Calculated properties

formula, symmetry, expt., functional, remark, result
SrAgGa₆, "P4/mmm, No. 123", -, r2SCAN meta-GGA, -, formation energy relative to the convex hull 9 meV/atom; E_coh 3.00 eV atom⁻¹; electronic DOS g(EF) 0.26 per eV per atom; unenhanced Sommerfeld coefficient γ 4.88 mJ/(mol K²); D_calc 6.29 g/cm^3
Ti₄PdAl, "P4/mmm, No. 123", -, r2SCAN meta-GGA, -, formation energy relative to the convex hull 28 meV/atom; E_coh 4.78 eV atom⁻¹; electronic DOS g(EF) 0.61 per eV per atom; unenhanced Sommerfeld coefficient γ 8.64 mJ/(mol K²); D_calc 5.54 g/cm^3
La₅Ru₂Au, "I4/mcm, No. 140", -, r2SCAN meta-GGA, -, formation energy relative to the convex hull 20 meV/atom; E_coh 4.91 eV atom⁻¹; electronic DOS g(EF) 0.70 per eV per atom; unenhanced Sommerfeld coefficient γ 13.20 mJ/(mol K²); D_calc 8.24 g/cm^3; spin-orbit-corrected formation energy per atom -0.456 eV atom⁻¹
CaRh₂P₂, "I4/mmm, No. 139", "Sommerfeld coefficient 10.7 mJ/(mol K²) (by heat capacity, on single crystals)", r2SCAN meta-GGA, -, superconducting gap Δ 0.49 meV; superconducting gap spread 61 %; London magnetic penetration depth 84 nm; superconducting coherence length 79 nm; renormalized Sommerfeld coefficient γ0(1 + λep) 11 mJ/(K² mol of formula units); spin-summed Fermi-level DOS 0.61 per eV per atom
Ca₂MgPd₄Si₃, "P4̄m2, No. 115", -, r2SCAN meta-GGA, -, formation energy relative to the convex hull 39 meV/atom; E_coh 4.39 eV atom⁻¹; electronic DOS g(EF) 0.50 per eV per atom; unenhanced Sommerfeld coefficient γ 11.7 mJ/(mol K²); D_calc 5.64 g/cm^3
NbW₂AlN₄, "P3m1, No. 156", -, PBEsol+DMFT, -, γel 8.688 mJ/(mol K²)
IrPdGe, "P6̄2m, No. 189", -, PBEsol+DMFT, -, γel 4.074 mJ/(mol K²)
TiWZn4, F-43m, -, PBEsol+DMFT, -, γel 6.060 mJ/(mol K²)
URuGa, "P6̄2m, No. 189", -, r2SCAN meta-GGA, -, vibrational entropy at 50 K 19.5 J/(mol K); vibrational entropy at 100 K 51.6 J/(mol K); vibrational entropy at 200 K 96.3 J/(mol K); vibrational entropy at 298 K 124.8 J/(mol K); vibrational entropy at 600 K 176.1 J/(mol K); vibrational entropy at 1000 K 214.2 J/(mol K)
BaSrMo₂O₈, "I4̄m2, No. 119", -, r2SCAN meta-GGA, -, vibrational entropy at 50 K 38 J/(mol K); vibrational entropy at 100 K 108 J/(mol K); vibrational entropy at 200 K 224 J/(mol K); vibrational entropy at 298 K 310 J/(mol K); vibrational entropy at 600 K 488 J/(mol K); vibrational entropy at 1000 K 632 J/(mol K)
amorphous Hf₀.₇₂Si₀.₂₈O₂, -, -, r2SCAN+rVV10, a learned potential made the glass, S_vib(300 K) 2.24 k_B per atom; ZPE 77.9 meV/atom
SiSeS, "I2₁2₁2₁, No. 24", -, PET-OMAD-S (machine-learned potential), -, orientation-averaged linear thermal expansion coefficient αL(300 K) 20.61 10⁻⁶/K; thermodynamic Grüneisen parameter γth at room temperature 0.904; CP(T = 300 K) 65.34 J/(mol K); 298.15 K entropy 87.06 J/(mol K)
La4SbTe7, P-4m2, -, r2SCAN+rVV10, -, formation energy relative to the convex hull 1 meV/atom; E_coh 4.71 eV atom⁻¹; electronic DOS g(EF) 0.16 per eV per atom; unenhanced Sommerfeld coefficient γ 4.6 mJ/(mol K²); D_calc 6.88 g/cm^3; spin-orbit-corrected formation energy per atom -1.606 eV atom⁻¹
ScAlN₂, "P2/m, No. 10", -, r2SCAN meta-GGA, -, min. optical phonon freq. at Γ (imag. as negative) 162.9 cm⁻¹; orientation-averaged linear thermal expansion coefficient αL(300 K) 9.201 10⁻⁶/K; thermodynamic Grüneisen parameter γth at room temperature 2.133; CP(T = 300 K) 72.76 J/(mol K); 298.15 K entropy 56.28 J/(mol K)
Pd₉In₂Bi, "P4/mmm, No. 123", -, r2SCAN meta-GGA, -, formation energy relative to the convex hull 13 meV/atom; E_coh 4.08 eV atom⁻¹; electronic DOS g(EF) 0.56 per eV per atom; unenhanced Sommerfeld coefficient γ 15.7 mJ/(mol K²); D_calc 11.8 g/cm^3; spin-orbit-corrected formation energy per atom -0.393 eV atom⁻¹
IrPtGe₂, "Pmn2₁, No. 31", -, r2SCAN meta-GGA, -, formation energy relative to the convex hull 7 meV/atom; E_coh 5.59 eV atom⁻¹; electronic DOS g(EF) 0.14 per eV per atom; unenhanced Sommerfeld coefficient γ 1.32 mJ/(mol K²); D_calc 13.9 g/cm^3; spin-orbit-corrected formation energy per atom -0.421 eV atom⁻¹
TiAgB, "R3̄m, No. 166", -, r2SCAN meta-GGA, -, formation energy relative to the convex hull 82 meV/atom; E_coh 5.09 eV atom⁻¹; electronic DOS g(EF) 0.45 per eV per atom; unenhanced Sommerfeld coefficient γ 3.18 mJ/(mol K²); D_calc 7.01 g/cm^3
VCu₂, "I4/mmm, No. 139", -, r2SCAN meta-GGA, -, formation energy relative to the convex hull 58 meV/atom; E_coh 4.10 eV atom⁻¹; electronic DOS g(EF) 0.63 per eV per atom; unenhanced Sommerfeld coefficient γ 4.44 mJ/(mol K²); D_calc 8.03 g/cm^3
NbWMoFe, "Imm2, No. 44", -, PBEsol+DMFT, -, γel 26.372 mJ/(mol K²)
La9B3C6Br5, Pmmn, -, r2SCAN meta-GGA, -, formation energy relative to the convex hull 0.0 meV/atom; E_coh 5.74 eV atom⁻¹; electronic DOS g(EF) 0.38 per eV per atom; unenhanced Sommerfeld coefficient γ 20.9 mJ/(mol K²); D_calc 5.65 g/cm^3
Ni₂Cu₃, "C2/m, No. 12", -, PBEsol+DMFT, -, γel 14.650 mJ/(mol K²)
Hf₂V₃Co, "R3̄m, No. 166", -, PBEsol+DMFT, -, γel 11.562 mJ/(mol K²)
orthorhombic CaNbO₃, -, -, r2SCAN meta-GGA, -, formation energy relative to the convex hull 62 meV/atom; E_coh 6.47 eV atom⁻¹; electronic DOS g(EF) 0.33 per eV per atom; unenhanced Sommerfeld coefficient γ 3.95 mJ/(mol K²); D_calc 4.92 g/cm^3
LiMgCuGa, "F4̄3m, No. 216", -, "r2SCAN, harmonic, at constant volume", -, harmonic vibrational heat capacity at 298 K calculated with r2SCAN 89.6 J/(mol K)
Zn4As2P, Fd-3m, -, r2SCAN meta-GGA, -, formation energy relative to the convex hull 97 meV/atom; E_coh 2.29 eV atom⁻¹; electronic DOS g(EF) 0.35 per eV per atom; unenhanced Sommerfeld coefficient γ 5.81 mJ/(mol K²); D_calc 5.28 g/cm^3
CaCo₄As₂, "P4₂/mnm, No. 136", -, PBEsol+DMFT, -, γel 38.766 mJ/(mol K²)
TiAuGa₂, "P4/mmm, No. 123", -, "r2SCAN, quasi-harmonic to first order, at constant pressure, with the electrons' part, if any", -, "CP (r²SCAN, T = 300 K) 99.6 J/(mol K)"
amorphous Al56Zr39Hf5 oxide, -, -, r2SCAN+rVV10, a learned potential made the glass, S_vib(300 K) 1.90 k_B per atom; ZPE 80.2 meV/atom
La₄Bi₂SbAs, "P2/m, No. 10", -, r2SCAN+rVV10, -, formation energy relative to the convex hull 23 meV/atom; E_coh 4.95 eV atom⁻¹; electronic DOS g(EF) 0.07 per eV per atom; unenhanced Sommerfeld coefficient γ 1.36 mJ/(mol K²); D_calc 7.11 g/cm^3; spin-orbit-corrected formation energy per atom -1.469 eV atom⁻¹
V4CrIr5, P4/mmm, -, PBEsol+DMFT, -, γel 34.58 mJ/(mol K²)
La₂PtSe, "P6₃/mmc, No. 194", -, r2SCAN+rVV10, -, formation energy relative to the convex hull 92 meV/atom; E_coh 5.98 eV atom⁻¹; electronic DOS g(EF) 0.29 per eV per atom; unenhanced Sommerfeld coefficient γ 2.72 mJ/(mol K²); D_calc 8.06 g/cm^3; spin-orbit-corrected formation energy per atom -1.650 eV atom⁻¹
Hf3In2Ga, P4/mmm, -, "PET-MAD, harmonic, at constant volume, on a structure that the potential relaxed and DFT didn't", -, "constant-volume heat capacity CV at 298 K (MLIP, harmonic approximation) 145.2 J/(mol K)"